First-principles data

cubic perovskite potassium trifluorozincate by PET-OMAD-S (machine-learned potential) -> VRH shear modulus G 36.27 GPa, modulus of elasticity (Hill average) 94.01 GPa, elastic constant C$_{11}$ 134.1 GPa, elastic constant C$_{12}$ 48.13 GPa, elastic constant C$_{44}$ 32.36 GPa, Poisson's ratio (Voigt–Reuss–Hill average) 0.296 [measured: shear modulus = 39.2 GPa (Voigt average of measured elastic constants), C11 = 134.5 GPa, C12 = 52.7 GPa, C44 = 38.1 GPa, Poisson's ratio = 0.289 (perovskite, 295 K, Hill average of measured single-crystal constants, ultrasonic pulse)]
MgPb$_{3}$SnS$_{5}$ in R3m by PET-OMAD-S (machine-learned potential) -> VRH shear modulus G 28.48 GPa, modulus of elasticity (Hill average) 73.39 GPa, elastic constant C$_{11}$ 87.02 GPa, elastic constant C$_{12}$ 34.75 GPa, elastic constant C$_{13}$ 46.91 GPa, elastic constant C$_{33}$ 91.42 GPa
Pb3SnO in Pm-3m by MACE-MPA-0 (machine-learned potential) -> VRH shear modulus G 17.32 GPa, modulus of elasticity (Hill average) 47.68 GPa, elastic constant C$_{11}$ 98.31 GPa, elastic constant C$_{12}$ 47.20 GPa, elastic constant C$_{44}$ 13.29 GPa, frequency of the highest optical mode at Γ in the computed cell 85.01 cm-1
SrCaO$_{2}$ in R$\bar{3}$m, SL with (m, n) = (2, 2) by rigid-ion Morse (force field) -> VRH shear modulus G 51.90 GPa, modulus of elasticity (Hill average) 131.8 GPa, Poisson's ratio (Voigt–Reuss–Hill average) 0.270, polycrystalline P-wave velocity 6.141 km s⁻¹, transverse acoustic velocity v$_{T}$ in polycrystalline form 3.449 km s⁻¹, Debye temperature from elastic constants 461.3 K
SrSn$_{3}$Se$_{4}$ in Pm$\bar{3}$m by PBEsol -> VRH shear modulus G 27.04 GPa, modulus of elasticity (Hill average) 69.50 GPa, frequency of the highest optical mode at Γ in the computed cell 181.3 cm-1, Poisson's ratio (Voigt–Reuss–Hill average) 0.285, polycrystalline P-wave velocity 3.938 km s⁻¹, transverse acoustic velocity v$_{T}$ in polycrystalline form 2.159 km s⁻¹
K$_{4}$SeS$_{3}$ in P3m1 by PET-OMAD-S (machine-learned potential) -> VRH shear modulus G 9.64 GPa, modulus of elasticity (Hill average) 24.30 GPa, frequency of the highest optical mode at Γ in the computed cell 443.3 cm-1, mixing energy relative to KS and KSe in the P63/mmc structure 5.629 meV atom⁻¹, Poisson's ratio (Voigt–Reuss–Hill average) 0.260, polycrystalline P-wave velocity 3.601 km s⁻¹
Sr4TaNbO9 in P3c1 by PET-OMat-S (machine-learned potential) -> VRH shear modulus G 40.68 GPa, modulus of elasticity (Hill average) 106.8 GPa, elastic constant C$_{11}$ 183.0 GPa, elastic constant C$_{12}$ 96.18 GPa, elastic constant C$_{13}$ 46.14 GPa, elastic constant C$_{33}$ 136.0 GPa
rocksalt sodium bromide by PBEsol -> VRH shear modulus G 12.20 GPa, modulus of elasticity (Hill average) 30.81 GPa, elastic constant C$_{11}$ 45.95 GPa, elastic constant C$_{12}$ 9.52 GPa, elastic constant C$_{44}$ 9.28 GPa [measured: shear modulus = 11.58 GPa (NaCl structure, polycrystal, 298 K, Voigt-Reuss-Hill average of single-crystal constants, from single-crystal elastic constants), Young's modulus = 29 GPa, C11 = 40 GPa (cubic, single crystal, 298 K), C12 = 9.7 GPa (rock-salt, single crystal, 293 K), C44 = 9.7 GPa (rock-salt, single crystal, 293 K)]